- HfTiIr4Ga2 (space group Cmmm): PBEsol+DMFT maximum PM-phase persistent d-shell moment 0.000 μ_B, largest instantaneous d-shell magnetic moment 1.498 μ_B, mass enhancement m*/m 1.026
- La<sub>2</sub>PdPt<sub>3</sub>Al<sub>2</sub> (space group P3m1, no. 156): r²SCAN La 5d PDOS at E<sub>F</sub> (states/eV/La atom) 0.55, La 4f PDOS at E<sub>F</sub> (states/eV/La atom) 0.083, Pd 4d PDOS at E<sub>F</sub> (states/eV/Pd atom) 0.13, Pt 5d PDOS at E<sub>F</sub> (states/eV/Pt atom) 0.14, Al 3p PDOS at E<sub>F</sub> (states/eV/Al atom) 0.55
- Ni<sub>8</sub>GeSi<sub>7</sub>(001) slab (space group P-1, no. 2), top layer Ni<sub>4</sub>GeSi<sub>3</sub>, then Ni<sub>4</sub>Si<sub>4</sub>: r²SCAN tensile surface stress τ averaged over in-plane directions 0.1 N/m
- Hf<sub>2</sub>Ge (space group I4/mcm, no. 140): r²SCAN ħΩ_p 3.8 eV, rms electron speed at E<sub>F</sub> 0.50 ×10⁶ m/s, logarithmic average phonon frequency ω<sub>log</sub> 14 meV, coupling-weighted RMS phonon energy 16 meV, Eliashberg function moment 2∫ω α²F(ω) dω 79 meV², energy below which phonons contribute 50% of the EPC constant λ 13 meV
- P4/mmm K2PdCl4(100) on F-43m InP(111)B, fit 2: r²SCAN+rVV10 work per unit area to separate the interface into two free surfaces 0.347 J/m^2, shortest interfacial contact distance 2.67 Å, interface dipole barrier -1.43 eV
- InAlPAs (space group P3m1, no. 156), at a pressure of 1 GPa: r²SCAN lowest q = 0 optical phonon frequency ν<sub>opt</sub> (minus sign if imaginary) 63.52 cm⁻¹, lattice thermal conductivity (κ<sub>xx</sub> + κ<sub>yy</sub> + κ<sub>zz</sub>)/3 at room temperature 37.48 W/(m K), lattice thermal conductivity κ<sub>⊥</sub> (normal to c) at room temperature 39.76 W/(m K), κ<sub>L</sub> along the c axis at room temperature 32.92 W/(m K), mean κ<sub>lat</sub> of the monoisotopic crystal at room temperature 37.57 W/(m K)
- CaGa<sub>2</sub>S<sub>4</sub> (space group Fddd, no. 70): r²SCAN strongest IR peak position 206 cm⁻¹, band strength A of the most intense IR absorption 285 km/mol, combined IR intensity of all vibrational modes 2529 km/mol, maximum polar LO phonon wavenumber 408 cm⁻¹
- Al<sub>5</sub>C<sub>3</sub>N(0001) [P6<sub>3</sub>/mmc] on SrTiO<sub>3</sub>(100) [Pm-3m]: r²SCAN+rVV10 work per unit area to separate the interface into two free surfaces 1.61 J/m^2, shortest interfacial contact distance 1.91 Å, interface dipole barrier -0.148 eV
- C<sub>14</sub>H<sub>14</sub>Cl<sub>2</sub>CoN<sub>4</sub> (space group P2<sub>1</sub>, no. 4): r²SCAN+rVV10 shifted to the HSE06 gap RI at 589 nm (vibration direction 17° from a) 1.65, refractive index along the b axis at 589 nm 1.72, refractive index at 589 nm at 23° to the c axis 1.78
- Pd<sub>5</sub>AgGa (space group P4/mmm, no. 123): r²SCAN ratio of absorption cross-section to particle volume for a small sphere suspended in water at wavelengths of 400 to 700 nm 20 μm²/μm³, ratio of absorption cross-section to particle volume for a small sphere suspended in water at wavelengths of 700 to 1350 nm 5.3 μm²/μm³
- B20 CoSi (space group P2<sub>1</sub>3, no. 198): r²SCAN-L density ρ 6.75 g/cm³, density of states at the Fermi energy 0.16 per eV per atom; vs expt.: density = 6.5 g/cm³ (B20)
- V<sub>6</sub>CrFe (space group C2/m, no. 12): r²SCAN avg. Bader charge (V) 0.23 e, avg. Bader charge (Cr) -0.35 e, avg. Bader charge (Fe) -1.04 e
- Ti<sub>2</sub>ZnPb (space group P4/mmm, no. 123): LDA lowest q = 0 optical phonon frequency ν<sub>opt</sub> (minus sign if imaginary) 127.0 cm⁻¹
- Ba2PtSn2 (space group C2/m): r²SCAN CIE 1976 lightness 70, CIE 1976 a* coordinate 0.00, CIE b* -3, CIE 1976 a,b chroma 3
- Mg8NiIn2 (space group Immm): r²SCAN In quadrupolar coupling constant C<sub>Q</sub> (absolute value) 75.2 MHz, In NQR frequency ν<sub>NQR</sub> (highest line) 12.5 MHz
- OsSb2 (space group Pnnm): r²SCAN0 ΔH<sub>f</sub> -0.24 eV atom⁻¹; vs expt.: formation enthalpy = -22.2 kJ/mol, or -0.0767 eV/atom (powder, high-temperature direct synthesis calorimetry)
- Ac<sub>3</sub>RuO<sub>6</sub>(BO<sub>3</sub>) (space group P6<sub>3</sub>, no. 173): r²SCAN Ru-site μ<sub>spin</sub> magnitude (incl. SOC) 0.98 μ_B
- BiSBr (space group P2<sub>1</sub>/m, no. 11): HSE06+D3 lowest q = 0 optical phonon frequency ν<sub>opt</sub> (minus sign if imaginary) 38.60 cm⁻¹
- bilayer with WTeS on top of ZrSe<sub>2</sub>: r²SCAN+rVV10 adhesion energy 15.6 meV Å⁻², interface spacing 3.37 Å, interfacial dipole step ΔV -0.0357 eV
- Fr<sub>2</sub>Cd<sub>2</sub>Te<sub>2</sub>S (space group C2/m, no. 12): r²SCAN+rVV10 conduction-band effective mass 0.23 m0
- C2H7N3O2 (space group P-1): r²SCAN+D3(BJ) (remark: without LO-TO splitting) maximum zone-center phonon frequency (no LO-TO splitting) 3302 cm⁻¹
- Fe<sub>3</sub>CoPt<sub>12</sub> (space group P4/mmm, no. 123): r²SCAN avg. Bader charge (Fe) 1.05 e, avg. Bader charge (Co) 0.78 e, avg. Bader charge (Pt) -0.33 e
- trigonal Ge<sub>2</sub>Sb<sub>2</sub>Te<sub>5</sub>: r²SCAN+rVV10 stiffness matrix element C<sub>11</sub> 89.8 GPa, stiffness matrix element C<sub>12</sub> 18.4 GPa, stiffness matrix element C<sub>13</sub> 21.2 GPa, stiffness matrix element C<sub>33</sub> 45.1 GPa, stiffness matrix element C<sub>44</sub> 27.4 GPa, stiffness matrix element C<sub>14</sub> -12.5 GPa
- Sr2Ir3ZnGe4 (space group P-4m2): r²SCAN density of states at the Fermi energy including spin-orbit interaction 0.56 per eV per atom